In the lab, Bi2Mg3 (P-3m1) shows a = 4.675, c = 7.416 Å (α (low-temperature), La2O3 type). When α-Bi₂Mg₃ (P-3m1, trigonal) is calculated with B3LYP, the lattice parameter a is 4.713 Å and the unit-cell edge length c is 7.499 Å.
When a silicon substitutional on gallium adjacent to a germanium substitutional on gallium (Si(Ga)–Ge(Ga)) in monoclinic Ga₂O₃ is calculated with HSE06 hybrid DFT (remark: at or just beyond a band edge in HSE06), the (+2/0) charge transition level above the VBM is 4.22 eV and the (+2/0) charge transition level below the CBM is -0.04 eV.
We ran r2SCAN with HSE06 band edges on Eu on Zn's site in ZnGeAsP (Cc) (remark: further charges may be stable) and found that its no. of unpaired e⁻ (charge +1) is 6 and its no. of unpaired e⁻ (charge 0) is 7.
When As₂CuPd₇ (I4/mmm, tetragonal) is calculated with r2SCAN meta-GGA, the reflectivity for light of wavelength 450 nm is 54 %, the reflectivity for light of wavelength 550 nm is 51 %, the reflectivity for light of wavelength 633 nm is 56 % and the reflectivity for light of wavelength 650 nm is 56 %.
When the (110) surface of TiGeO4 (C2/m) (7.0 Å film) is calculated with PBEsol+U, the surface IP is 7.41 eV.
In the lab, O3PbTi (P4mm) shows a Debye temperature of 337 K (polycrystal, calorimetric, specific heat). We ran r2SCAN meta-GGA on O₃PbTi (C2/c, monoclinic) and found that its Pugh ratio (K/G) is 1.40, its longitudinal sound velocity v_L is 3.57 km s⁻¹, its v_t is 2.16 km s⁻¹, its average elastic wave velocity v_m is 2.39 km s⁻¹, its T_Debye is 283 K and its κ_L,min is 0.70 W/m-K.
When HfNbS4 (P2/m) is calculated with r2SCAN+rVV10, the average QTAIM charge of Hf is 2.15 e, the average QTAIM charge of Nb is 1.91 e and the average QTAIM charge of S is -1.02 e.
When Ca2Ni4GaP3 (P-4m2) is calculated with r2SCAN meta-GGA, the Ni–P nearest-neighbor distance is 2.26 Å, the Ni–Ga nearest-neighbor distance is 2.34 Å and the Ca–P nearest-neighbor distance is 2.98 Å.
We ran MS-PBEl on AuBaMg₂ (R3m, rhombohedral) (remark: doubtful: it includes the strain energy of another functional's geometry) and found that its E_f is -0.41 eV per atom.
We ran r2SCAN + spin-orbit coupling on Be₂F₇K₂Li (P-42₁m, tetragonal) and found that its energy separation of the spin-split valence bands is 0.00 meV and its SOC-induced conduction-band spin splitting is 0.00 meV.
When GaOSc₃ (Pm-3m, cubic) is calculated with RPA on RPBE's orbitals, for r2SCAN's lowest face, the γ_RPA is 1.33 J m⁻².
We ran r2SCAN meta-GGA on Co₂FeSc₂ (Immm, orthorhombic) and found that its elastic tensor component C44 is 18.2 GPa, its elastic tensor component C55 is 37.7 GPa and its elastic tensor component C66 is 60.0 GPa.
When Cs₂MgSe₆U₂ (C2/m, monoclinic) is calculated with r2SCAN+rVV10, the net magnetization is 0.36 μB per atom.
When PtSTe (P3m1, trigonal) is calculated with r2SCAN+rVV10, the B_0 is 64 GPa.
Experimentally, Sr(NO3)2 (Pa-3) has a = 7.78 Å (293 K). When Sr(NO3)2 (Pa-3) is calculated with revPBE+D3, the lattice parameter a is 7.902 Å.
We ran r2SCAN meta-GGA on InZn₂ (Fd-3m, cubic) and found that its perceptual lightness L* is 98, its CIELAB a* is 0.00, its CIE b* is 0.00 and its chroma in the CIE L*a*b* colour space is 1.
When Ge₂NiTi₂ (C2/m, monoclinic) is calculated with r2SCAN meta-GGA, the elastic tensor component C44 is 88.1 GPa, the elastic tensor component C55 is 72.2 GPa and the elastic tensor component C66 is 79.3 GPa.
We ran DD-RSH-CAM on SbSe2 (C2/m) (+2% biaxial strain in the (001) plane, other dimensions held) and found that its theoretical band gap is 1.13 eV.
When Fe₃NiSb₄ (P2/m, monoclinic) is calculated with r2SCAN meta-GGA, the elastic tensor component C11 is 152 GPa, the elastic tensor component C12 is 47.8 GPa, the elastic tensor component C13 is 44.3 GPa, the elastic tensor component C22 is 142 GPa, the elastic tensor component C23 is 65.8 GPa and the elastic tensor component C33 is 133 GPa.
We ran r2SCAN meta-GGA on CGd₂GeO₇ (P-1, triclinic) and found that its Néel point is 1.6 K, its magnetic ordering temperature in the mean-field approximation is 4.8 K and its Curie–Weiss temperature is -4.9 K.
We ran r2SCAN meta-GGA on IrLa₂ (Pnma, orthorhombic) and found that its average Bader volume per La atom is 31.7 Å3 and its average Bader volume per Ir atom is 37.9 Å3.
When NaNbS₂ (P6₃/mmc, hexagonal) is calculated with r2SCAN meta-GGA, the E_f is -1.43 eV per atom.
We ran r2SCAN+rVV10 on Fr₄HfTe₄ (I-42m, tetragonal) and found that its hull distance is 0.0 meV/atom, its calculated density is 5.61 g/cc and its formation energy with SOC is -1.197 eV per atom.
We ran r2SCAN meta-GGA on BaF₄Sn (R-3m, rhombohedral) and found that its electron effective mass m_n* (density of states) is 0.64 m_e, its effective conduction band density of states (300 K) is 1.3e+19 cm⁻³, its energy separation to the next conduction band is 1.82 eV, its m_h is 3.7 m_e, its density of states effective mass of holes is 11 m_e and its N_V (300 K) is 9e+20 cm⁻³.
We ran r2SCAN+rVV10 shifted to the HSE06 gap on Rb3SmDy2S6 (C2/m) and found that its n(0) is 2.15, its optical dielectric constant is 4.64, its real refractive index (589 nm) is 2.25, its optical birefringence (λ → ∞) is 0.092, its Δn(589 nm) is 0.116 and its Abbe's number is 15.
In the lab, BaO4W (I41/a) shows a static permittivity of 8.2 (ceramic, microwave). We ran r2SCAN meta-GGA on scheelite-type BaO₄W and found that its ε(0) is 8.7.
When Po₂SSb₂ (R-3m, rhombohedral) is calculated with r2SCAN+rVV10, the Sb 5s electron count per atom (filled states) is 1.9, the normalized first moment of the occupied Sb 5s projected density of states about E_F is -8.80 eV, the Sb 5p electron count per atom (filled states) is 2.7, the Po 6p electron count per atom (filled states) is 4.1, the normalized first moment of the occupied Po 6p projected density of states about E_F is -2.69 eV and the S 3p electron count per atom (filled states) is 4.6.
When single-layer antimony telluride/purple plague (111) is calculated with r2SCAN+rVV10, the unrelaxed W_sep is 0.803 J m⁻², the interlayer distance is 2.72 Å and the WF of the contact is 4.44 eV.
When Br₃Pr (P6₃/m, hexagonal) is calculated with r2SCAN+rVV10, the V_zz at the Br nucleus is -9.69 ×10²¹ V/m², the bromine electric field gradient (EFG) asymmetry parameter is 0.53, the Br quadrupolar coupling constant C_Q (absolute value) is 72.3 MHz and the highest NQR transition frequency for Br is 37.8 MHz.
When Pd2Si (P-62m) is measured, the work function is 5.1 eV. We ran r2SCAN meta-GGA on the (11-21) surface plane of hexagonal Pd₂Si (terminated by 2 Si over 2 Pd) and found that its WF is 5.03 eV.
We ran HSE06 hybrid DFT on Pt6InSb (P4/mmm) and found that its theoretical band gap is 0.00 eV.
When InRh₃Y₄ (P4/mmm, tetragonal) is calculated with r2SCAN meta-GGA, the V_zz at the Y nucleus is 0.88 ×10²¹ V/m², the yttrium electric field gradient (EFG) asymmetry parameter is 0.49, the V_zz at the In nucleus is -2.00 ×10²¹ V/m², the indium electric field gradient (EFG) asymmetry parameter is 0.00, the In quadrupolar coupling constant C_Q (absolute value) is 37.3 MHz and the highest NQR transition frequency for In is 6.22 MHz.